First-principles data

When YRhIrB2 (I-4m2) is calculated with r2SCAN, the volume is 13.9 Å³ per atom.
In experiments on Ni2GaO2(BO3) (Pbam), the volume is 9.27 Å³/atom (diffraction). When ludwigite-type Ni2GaO2(BO3) is calculated with HSE06, the volume is 9.2 Å³ per atom.
Experimentally, Cu1 Sc1 (Pm-3m) has a volume of 17.26 Å³/atom (diffraction). We ran r2SCAN on Cu1 Sc1 (Cmcm) and found that its volume is 17.5 Å³ per atom.
We ran r2SCAN on Y2CoRu3Si4 (P-4m2) and found that its volume is 16.1 Å³ per atom.